Task: estimate the r²SCAN result for Ir3Hf5 in P6_122.
Answer: Hf-5d N(EF) per eV per Hf atom 0.86 and Ir-5d N(EF) per eV per Ir atom 0.27

Task: estimate the r²SCAN result for ThNF (thorium nitride fluoride) in R-3m.
Answer: density ρ 9.34 g cm⁻³, signed distance to the hull of all other phases (positive above) -121 meV per atom and E_coh 7.00 eV atom⁻¹

Task: estimate the PBEsol result for TiZr4LuGe4 in P4/m.
Answer: E_f -0.83 eV atom⁻¹

Q: What does r²SCAN give for LaNi5Si2 in Immm?
A: The reflectivity for light of wavelength 450 nm is 48 %, the reflectivity for light of wavelength 550 nm is 55 %, the reflectivity for light of wavelength 633 nm is 61 % and the reflectivity for light of wavelength 650 nm is 62 %.

Task: estimate the r²SCAN result for Hf3Pd2Zn3 in P-62m.
Answer: Re εr at 633 nm wavelength -7.1 and imaginary part of the relative permittivity at 633 nm 22

Q: What does r²SCAN give for Cu3La4Si in Pmm2?
A: The Si 3p PDOS per atom integrated over occupied states is 3.1 and the Si 3p-band center vs. EF (occupied states) is -1.96 eV.

When La2O3 (P-3m1) is measured, the band gap is 5.4 eV (single crystal, optical absorption edge).
Q: What does GW (G0W0 from r2SCAN) give for La2O3 (lanthanum oxide) in R-3c?
A: The computed bandgap is 5.12 eV.

Task: estimate the HISS+SOC result for Mo4W5 in P-3m1.
Answer: average volume per atom 15.6 A^3/atom

Q: What does r²SCAN give for CaLaNi4Ge4 in P4/mmm?
A: The DOS(EF) is 0.73 per eV per atom.

Q: What does r²SCAN give for Al2La2GeS8 in Cmc2_1?
A: The 1D u_rms(La) at 298 K is 0.100 angstrom, the 1D u_rms(Al) at 298 K is 0.094 angstrom, the 1D u_rms(Ge) at 298 K is 0.091 angstrom and the 1D u_rms(S) at 298 K is 0.103 angstrom.

Task: estimate the r2SCAN with HSE06 band edges result for the point defect Cl_O in cubic zinc peroxide.
Answer: ZPL energy for electron capture by the 0 charge state 2.94 eV, relaxation energy for electron capture in charge state 0 1.42 eV, average phonon energy ⟨ħω⟩ for electron trapping at a defect of charge 0 43 meV, lower limit of the Huang-Rhys parameter for electron capture at q = 0 32.9, classical ΔEb for nonradiative electron capture at charge 0 0.41 eV and PL peak position for radiative electron capture by the 0 charge state 1.52 eV

Q: What does r2SCAN+rVV10 give for NpLi2Br6 in P-31m?
A: The E_coh is 3.57 eV atom⁻¹, the density ρ is 4.79 g cm⁻³ and the ΔHf (incl. SOC) is -1.671 eV atom⁻¹.

Task: estimate the r2SCAN+rVV10 result for SnAgK2Cl8 in P-1.
Answer: effective electron mass at 3° to the [1−10] direction 10 m0

Q: What does r²SCAN give for LiAm2O3 in Immm?
A: The reflectivity for light of wavelength 450 nm is 11 %, the reflectivity for light of wavelength 550 nm is 16 %, the reflectivity for light of wavelength 633 nm is 20 % and the reflectivity for light of wavelength 650 nm is 20 %.

Q: What does r²SCAN give for Hf2Fe3Ir in P63/mmc?
A: The EFG asymmetry parameter η at the Hf site is 0.00, the electric field gradient Vzz at Fe is -2.86 ×10²¹ V/m² and the EFG asymmetry parameter η at the Fe site is 0.48.

Task: estimate the HSE06 + SOC result for the InAs0.375P0.3125Sb0.3125/InAs0.25P0.375Sb0.375 interface grown on GaSb(001).
Answer: valence-band offset (first layer minus the second layer) -0.062 eV and computed band gap Eg of the second layer 0.332 eV

Q: What does r2SCAN with HSE06 band edges give for the point defect C_O in Al4BaO7 in Pnma (8d: 0.19, 0.53, 0.15)?
A: The ZPL energy for electron capture by the +4 charge state is 3.18 eV, the relaxation energy for electron capture in charge state +4 is 2.12 eV and the average phonon energy ⟨ħω⟩ for electron trapping at a defect of charge +4 is 92 meV.

Task: estimate the r2SCAN+rVV10 result for ferroelectric orthorhombic HfO2(110)/Lu2O3(110).
Answer: ideal work of separation 3.43 J/m2, shortest interatomic distance across the interface 2.06 angstrom and interfacial dipole 1.03 eV

Task: estimate the r²SCAN result for Pd4Cu4Au3 in Immm.
Answer: reflectivity for light of wavelength 450 nm 52 %, reflectivity for light of wavelength 550 nm 58 %, reflectivity for light of wavelength 633 nm 64 % and reflectivity for light of wavelength 650 nm 65 %

When Mg2GeSe4 (Pnma) is measured, the band gap is 2.02 eV (orthorhombic, single crystal).
Task: estimate the PBE+D3 result for Mg2GeSe4 in Pnma.
Answer: computed bandgap 1.36 eV

Task: estimate the optPBE-vdW result for SnMg2GeO6 in R3.
Answer: transverse acoustic velocity vT in polycrystalline form 4.053 km s⁻¹ and Debye temperature ΘD from the average sound velocity 606.1 K

Q: What does HSE06 give for GdNdO3 in Pna2_1 (remark: 4f levels left out)?
A: The computed bandgap is 5.67 eV.

Task: estimate the r²SCAN result for Ag3YS3 in R-3.
Answer: E_f -0.92 eV atom⁻¹

Q: What does HSE06 give for Hf2Zr2C3N in R-3m (using the Zr2Ti2C3N cell parameters)?
A: The computed bandgap is 0.00 eV.